According to HSEsol, GeSbS3 in R-3 (on the lattice of GeSbSe3) has a calculated min. direct gap of 0.984 eV.
According to HLE16, Ga2Al2As3Bi in Fmm2, no. 42 has a calculated min. direct gap of 0.554 eV.
According to DFT-r2SCAN, La4Ti3O12 in R-3 (-1.2% biaxial strain in the (11-20) plane) has a calculated min. direct gap of 3.350 eV. Experiment gives unstrained La4Ti3O12 (R-3) a band gap of 3.95 eV (powder, diffuse reflectance onset).
According to mBEEF, Rb2AgCuTe2 in P-6m2, no. 187 (lattice fixed to that of K2AgCuTe2) has a calculated min. direct gap of 0.805 eV.
According to r2SCAN50, Cs2MgPbCl6 in Fm-3m has a calculated min. direct gap of 7.733 eV.
According to evGW0@r2SCAN, LaInS2 in R-3m (+1.5% biaxial strain in the (0001) plane) has a calculated min. direct gap of 2.857 eV.
According to DD-RSH-CAM, 4H-SnS2 in P6_3mc, no. 186 (at 2 GPa) has a calculated min. direct gap of 2.499 eV. In experiments on SnS2 (CdI2 type (C6), P-3m1) at ambient pressure, the smallest direct gap is 2.88 eV (direct transition, optical absorption).
At the HISS level, Mg2Sn2P3As in C2, no. 5 shows a calculated min. direct gap of 2.386 eV, a harmonic mean of the directional hole effective masses of 0.323 m₀, a polycrystalline shear modulus in the Voigt-Reuss-Hill approximation of 31.25 GPa, an isotropic Young's modulus in the Voigt–Reuss–Hill (VRH) scheme of 80.81 GPa, a Poisson's ratio from the Hill-averaged bulk and shear moduli of 0.293 and a polycrystalline longitudinal sound velocity of 5.346 km/s.